{"formula": "Mg2GeI6", "sg": "P-31m, No. 162", "xc": "r2SCAN+rVV10", "constant-volume heat capacity (Cv, 50 K) [J/(mol K)]": 121.5, "constant-volume heat capacity (Cv, 100 K) [J/(mol K)]": 181.8, "constant-volume heat capacity (Cv, 200 K) [J/(mol K)]": 211.5, "constant-volume heat capacity (Cv, 298 K) [J/(mol K)]": 218.7, "constant-volume heat capacity (Cv, 600 K) [J/(mol K)]": 223.2, "constant-volume heat capacity (Cv, 1000 K) [J/(mol K)]": 224.1}
{"formula": "InWO4", "sg": "P21/c", "xc": "r2SCAN+U", "S_vib(50 K) [J/(mol K)]": 7.8, "S_vib(100 K) [J/(mol K)]": 30.0, "S_vib(200 K) [J/(mol K)]": 78.0, "S_vib(298 K) [J/(mol K)]": 120.0, "S_vib(600 K) [J/(mol K)]": 210.0, "S_vib(1000 K) [J/(mol K)]": 282.6}
{"formula": "C15 TaCo2", "sg": "Fd-3m, No. 227", "xc": "PBEsol+DMFT", "electronic specific-heat coefficient γ [mJ/(mol K²)]": 19.485}
{"formula": "NiAs-type CoS", "sg": "P63/mmc", "xc": "PBEsol+DMFT", "electronic specific-heat coefficient γ [mJ/(mol K²)]": 4.606}
{"formula": "amorphous Ta2O5–Al2O3–ZrO2 (60.2 mol% Ta2O5, 25 mol% Al2O3, 14.8 mol% ZrO2)", "xc": "r2SCAN+rVV10", "remark": "a learned potential made the glass", "phonon entropy S_ph (T = 300 K) [k_B per atom]": 2.27, "zero-point vibrational energy [meV/atom]": 76.0}
{"formula": "LiSmPd2P2", "sg": "P-3m1", "xc": "PBEsol+DMFT", "electronic specific-heat coefficient γ [mJ/(mol K²)]": 6.780}
{"formula": "Sr2Mg6Ag3", "sg": "P-62m, No. 189", "xc": "DFT-r2SCAN", "formation energy relative to the convex hull [meV/atom]": 93, "cohesive energy of the solid [eV/atom]": 2.15, "N(E_F) [per eV per atom]": 0.55, "band-structure Sommerfeld coefficient γ_band [mJ/(mol K²)]": 14.2, "density ρ [g/cm³]": 3.72}
{"formula": "keutschite (AgCu2AsS4)", "xc": "r2SCAN, harmonic", "first phonon band gap edge ratio from r2SCAN (upper/lower, 1 when there is no gap)": 1.08, "r2SCAN ZPE [meV/atom]": 34.6, "DFT (r2SCAN) vibrational entropy at T = 298 K [J/(mol K)]": 272.0}
{"formula": "MgGaAlTe2Se2", "sg": "P1, No. 1", "xc": "r2SCAN+rVV10", "constant-volume heat capacity (Cv, 50 K) [J/(mol K)]": 61.6, "constant-volume heat capacity (Cv, 100 K) [J/(mol K)]": 109.9, "constant-volume heat capacity (Cv, 200 K) [J/(mol K)]": 149.8, "constant-volume heat capacity (Cv, 298 K) [J/(mol K)]": 162.4, "constant-volume heat capacity (Cv, 600 K) [J/(mol K)]": 171.5, "constant-volume heat capacity (Cv, 1000 K) [J/(mol K)]": 173.6}
{"formula": "nevskite (bismuth monoselenide) (BiSe)", "experiment": "standard entropy = 106 J/(mol K) (powder, 298 K, EMF of concentration cells)", "xc": "r2SCAN+rVV10", "S_vib(50 K) [J/(mol K)]": 19.8, "S_vib(100 K) [J/(mol K)]": 44.6, "S_vib(200 K) [J/(mol K)]": 76.0, "S_vib(298 K) [J/(mol K)]": 95.4, "S_vib(600 K) [J/(mol K)]": 129.8, "S_vib(1000 K) [J/(mol K)]": 155.2}
{"formula": "SrAl2Si2", "sg": "Pnma, No. 62", "xc": "DFT-r2SCAN", "formation energy relative to the convex hull [meV/atom]": 31, "cohesive energy of the solid [eV/atom]": 3.99, "N(E_F) [per eV per atom]": 0.06, "band-structure Sommerfeld coefficient γ_band [mJ/(mol K²)]": 0.70, "density ρ [g/cm³]": 2.95}
{"formula": "NaSr3RhO6", "sg": "R-3c, No. 167", "xc": "DFT-r2SCAN", "constant-volume heat capacity (Cv, 50 K) [J/(mol K)]": 38, "constant-volume heat capacity (Cv, 100 K) [J/(mol K)]": 108, "constant-volume heat capacity (Cv, 200 K) [J/(mol K)]": 192, "constant-volume heat capacity (Cv, 298 K) [J/(mol K)]": 230, "constant-volume heat capacity (Cv, 600 K) [J/(mol K)]": 262, "constant-volume heat capacity (Cv, 1000 K) [J/(mol K)]": 270}
{"formula": "AgCuOS", "sg": "P2_1/m, No. 11", "xc": "DFT-r2SCAN", "formation energy relative to the convex hull [meV/atom]": 280, "cohesive energy of the solid [eV/atom]": 3.43, "N(E_F) [per eV per atom]": 0.54, "band-structure Sommerfeld coefficient γ_band [mJ/(mol K²)]": 5.04, "density ρ [g/cm³]": 6.00}
{"formula": "V2WRh9", "sg": "R-3m, No. 166", "xc": "DFT-r2SCAN", "formation energy relative to the convex hull [meV/atom]": 2, "cohesive energy of the solid [eV/atom]": 5.90, "N(E_F) [per eV per atom]": 0.57, "band-structure Sommerfeld coefficient γ_band [mJ/(mol K²)]": 16.2, "density ρ [g/cm³]": 12.28, "formation enthalpy with spin-orbit coupling [eV/atom]": -0.373}
{"formula": "amorphous C64B18Si18 at 2.051 g/cm³", "xc": "r2SCAN+rVV10", "remark": "a learned potential made the glass", "phonon entropy S_ph (T = 300 K) [k_B per atom]": 1.094, "zero-point vibrational energy [meV/atom]": 128}
{"formula": "MgZn2-type CeOs2", "experiment": "Sommerfeld coefficient = 21.99 mJ/(mol K²) (MgZn2 type, normal state, extrapolated from above Tc, specific heat)", "xc": "PBEsol + spin-orbit coupling", "superconducting gap parameter Δ [meV]": 0.24, "superconducting gap spread [%]": 33, "London penetration length [nm]": 95, "coherence length [nm]": 110, "phonon-enhanced Sommerfeld coefficient [mJ/(K² mol of formula units)]": 13, "spin-summed density of states at the Fermi energy [per eV per atom]": 1.17}